| Formula | Space group | System | Functional | Result | measured |
|---|---|---|---|---|---|
| triclinic C16H12Cd3N2O16 | P-1 | - | r2SCAN+rVV10 | elastic constant C44 27.6 GPa; elastic constant C55 7.5 GPa; elastic constant C66 11.2 GPa; elastic constant C14 2.3 GPa; elastic constant C15 -2.1 GPa; elastic constant C16 0.3 GPa | - |
| La3TcO7 | Cmcm | - | DFT (r2SCAN) | net magnetic moment μ 0.00 μ_B/atom | - |
| hexagonal RbGe3TaO9 | P-6c2 | - | DFT (r2SCAN) | elastic constant C11 118 GPa; elastic constant C12 27.0 GPa; elastic constant C13 55.0 GPa; elastic constant C33 170 GPa; elastic constant C44 33.0 GPa | - |
| monoclinic Li2LuBiTe4 | P2/m | - | PET-OMAD-S (machine-learned potential) | atomic volume 27.7 Å³/atom | - |
| rhombohedral Y2SnS | R3m | - | DFT (r2SCAN) | spectral width of the indefinite-permittivity range 0.00 eV; absorptive part ε2 of the interband dielectric function averaged from 800 to 2500 nm 24 | - |
| Ca2Ni16Zn | R3m | - | DFT (r2SCAN) | ħω_p 3.24 eV; root-mean-square Fermi velocity 2.30 ×10⁵ m/s; product of electrical resistivity ρ and carrier mean free path λ 15.8 ×10⁻¹⁶ Ω m²; minimum plasma frequency 3.09 eV; plasma frequency along the direction where it is highest 3.31 eV; product of resistivity and electron mean free path along the most favourable axis 15.1 ×10⁻¹⁶ Ω m² | - |
| hexagonal Y2Pd6As3 | P-62m | - | DFT (r2SCAN) | 4d-projected electron count per Y site in the occupied bands 2.0; band center ε_4d − EF of occupied Y states -3.05 eV; 4d-projected electron count per Pd site in the occupied bands 9.2; band center ε_4d − EF of occupied Pd states -3.44 eV; 4s-projected electron count per As site in the occupied bands 1.5; band center ε_4s − EF of occupied As states -12.37 eV | - |
| Sr8Ca | I4/mmm | - | DFT (r2SCAN) | principal component of the electric field gradient at the calcium site 0.07 ×10²¹ V/m²; ηQ(Ca) 0.00; Ca NQCC (absolute value) 0.066 MHz; maximum calcium nuclear quadrupole resonance (NQR) frequency 0.014 MHz | - |
| C7H15N3O6 | P1 | - | r2SCAN+rVV10 | atomic volume 8.1 Å³/atom | volume 8.51 Å³/atom (105 K, diffraction) |
| hexagonal IrZn3 | P63/mmc | - | DFT (r2SCAN) | ħω_p 6.06 eV; root-mean-square Fermi velocity 7.65 ×10⁵ m/s; product of electrical resistivity ρ and carrier mean free path λ 10.7 ×10⁻¹⁶ Ω m²; minimum plasma frequency 5.53 eV; plasma frequency along the direction where it is highest 7.01 eV; product of resistivity and electron mean free path along the most favourable axis 8.24 ×10⁻¹⁶ Ω m² | - |
| trigonal AsSeCl | P3m1 | +3% biaxial strain in (0001), no Poisson relaxation | DFT-LDA | lowest zone-centre optic mode frequency (negative when imaginary) 103.7 1/cm | - |
| monoclinic ordered Zr2In0.5Al0.5 | C2/m | - | DFT (r2SCAN) | Zr 4d PDOS at EF (states/eV/Zr atom) 0.64; In 5s PDOS at EF (states/eV/In atom) 0.018; In 5p PDOS at EF (states/eV/In atom) 0.24; Al 3p PDOS at EF (states/eV/Al atom) 0.30 | - |